Calculated properties

Q: What does r2SCAN meta-GGA give for NiRh2Zn3 [P-3m1]?
A: The elastic constant (C11) is 312 GPa, the elastic constant (C12) is 136 GPa, the elastic constant (C13) is 113 GPa, the elastic constant (C33) is 336 GPa, the elastic constant (C44) is 62.5 GPa and the elastic constant (C14) is 31.6 GPa.

Q: What does r2SCAN meta-GGA give for Ca3Al3Sn2NbO14 [P321]?
A: The calculated smallest direct gap is 3.705 eV.

Task: estimate the r2SCAN+rVV10 result for MoSbO5 [Pc].
Answer: density 5.63 g/cm³, energy above competing phases 21 meV/atom and cohesive energy 5.14 eV/atom

Task: estimate the r2SCAN meta-GGA result for Mg3Pt [P6_3/mmc].
Answer: volume 19 Å³ per atom
As measured, Mg3Pt (P63/mmc) has a volume of 18.87 Å³/atom (diffraction).

Q: What does evGW0 give for rock salt RbI [Fm-3m] (r2SCAN+rVV10 optimized structure)?
A: The calculated band gap is 6.8 eV.
As measured, RbI (Fm-3m) has an optical gap of 5.7 eV (lowest absorption peak).

Task: estimate the rMGGAC result for S substituting for Se in 2H-NbSe2 [P63/mmc] (1 in 16) (remark: doubtful: the cells may differ in a second way, such as a distortion that only some of them made, so their differences needn't come from the stated change).
Answer: density of states within about 0.4 eV of the Fermi level 0.633 states/eV per atom

Q: What does HSE06 hybrid DFT give for a vacancy of B next to interstitial H in BN [F-43m] (remark: v_B(-3) may not be converged)?
A: The binding energy (positive if they attract) (Fermi level at the conduction band's bottom) is 3.70 eV.

Q: What does DFT-LDA give for the (101) surface plane of Ti2Ge [I4/mcm] (t_film = 3.9 Å) (remark: doubtful: it includes the strain energy of another functional's geometry)?
A: The surface energy is 2.1 J/m².

Q: What does PET-OMat-S (machine-learned potential) give for CeRu2CP [Cmcm] (+0.75% (001) biaxial strain)?
A: The volume is 15 Å³ per atom.

Task: estimate the r2SCAN meta-GGA result for BaRhCuZn [R3m].
Answer: field gradient Vzz (Ba) -15.0 ×10²¹ V/m², field gradient's asymmetry (Ba) 0.00, quadrupole coupling size (Ba) 85.5 MHz, highest NQR line (Ba) 42.8 MHz, field gradient Vzz (Rh) 7.57 ×10²¹ V/m² and field gradient's asymmetry (Rh) 0.00

Task: estimate the r2SCAN meta-GGA result for Mg6RhCu5 [Cmmm].
Answer: interband ε2 (0.5 eV) 92, interband ε2 (0.75 eV) 50, interband ε2 (1 eV) 22, interband ε2 (1.25 eV) 13, interband ε2 (1.5 eV) 11 and interband ε2 (2 eV) 14

Q: What does PBEsol+D3(BJ) give for Ca6Sn2O [Fm-3m] (remark: doubtful: it includes the strain energy of another functional's geometry)?
A: The energy of formation is -1.2 eV per atom.